| Compound | Space group | Case | expt. | Method | Average volume per atom [Å3/atom] |
|---|---|---|---|---|---|
| NbTiMoS6 | P3m1 | +2% biaxial strain in the (0001) plane | - | HSE06+D3(BJ) | 18.0 |
| orthorhombic SnScBiO₅ | P2₁2₁2₁, No. 19 | - | - | r2SCAN+rVV10 | 12.8 |
| trigonal Al₃Ga₂InAs₆ | P3m1, No. 156 | - | - | HISS | 23.4 |
| cubic CrMoV₂ | Fm3̄m, No. 225 | +1.5% strain applied along the [110] axis | - | HSE06 | 13.0 |
| monoclinic V₃LaO₉ | P2₁/m, No. 11 | - | - | r2SCAN | 13.3 |
| orthorhombic MoTiGe | Pnma, No. 62 | -1% strain applied along the [010] axis | - | PET-OMat-S (machine-learned potential) | 15.9 |
| Fe(O2)F2 | P-1 | - | - | r2SCAN+U+rVV10 | 13.5 |
| tetragonal Zr₂N | I4₁/amd, No. 141 | - | - | PBEsol | 16.0 |
| K3CoO2 | Pnma | - | - | r2SCAN | 21.3 |
| monoclinic Au₄YP₂F | Pm, No. 6 | - | - | r2SCAN+rVV10 | 18.0 |
| tetragonal Al₆VHf | P4/mmm, No. 123 | - | - | r2SCAN | 15.7 |
| trigonal PtZrTiSe₆ | P312, No. 149 | - | - | rVV10 | 24.1 |
| Hf2Nb2CN3 | Pmmm | - | - | PBEsol | 11.1 |
| rhombohedral Bi₃CeTl₃Se₈ | R3̄m, No. 166 | - | - | r2SCAN+rVV10 | 31.1 |
| trigonal InCuIrCoHf₃Sb₂ | P3m1, No. 156 | - | - | r2SCAN | 19.6 |
| orthorhombic ordered Mg₀.₇₅Zn₀.₂₅S | Pmn2₁, No. 31 | - | - | r2SCAN+rVV10 | 21.7 |
| monoclinic W₂La₂C₃ | C2/m, No. 12 | - | - | PBEsol | 16.0 |
| PdAgZnAl | P-43m | - | - | MACE-MPA-0 (machine-learned potential) | 15.3 |
| η-Sn₄Au | Ccce, No. 68 | +1.6% isotropic strain within the (001) plane | unstrained Sn4Au (Aea2): volume = 24.84 Å³/atom (diffraction) | MACE-MPA-0 (machine-learned potential) | 26.6 |
| orthorhombic antimony trifluoride | Ama2, No. 40 | - | volume = 16.76 Å³/atom (diffraction) | PET-OMATPES (a learned potential that was trained on r2SCAN), at its own relaxed structure and not DFT's | 15.6 |
| bixbyite scandia | - | - | volume = 11.96 Å³/atom (diffraction) | r2SCAN0 | 11.8 |
| orthorhombic BiTi₂Sb₃ | Fmm2, No. 42 | - | - | r2SCAN | 22.3 |
| triclinic Ta₃GdO₉ | P1̄, No. 2 | - | - | r2SCAN | 13.4 |
| triclinic C₁₀H₁₀FNO₃S | P1̄, No. 2 | - | - | r2SCAN+rVV10 | 9.7 |
| triclinic PuCuF₆ | P1̄, No. 2 | - | - | r2SCAN+U | 14.8 |
| orthorhombic Ru₅V₂W | Fmm2, No. 42 | - | - | PET-OMAD-S (machine-learned potential) | 13.6 |
| BaCaRu2Ge2 | P4mm | - | - | r2SCAN | 23.6 |
| RbLiAl8V2O18 | P-3m1 | - | - | r2SCAN | 11.2 |
| triclinic Nb₂Po₄OCl₁₀ | P1̄, No. 2 | - | - | r2SCAN+rVV10 | 28.0 |
| monoclinic C₁₃H₁₂ClN₃O₄ | C2/c, No. 15 | - | - | r2SCAN+rVV10 | 9.5 |
| hexagonal Zn₂SbTe | P6̄m2, No. 187 | - | - | WC | 22.3 |
| monoclinic RhTaTi | C2/m, No. 12 | - | - | r2SCAN | 16.0 |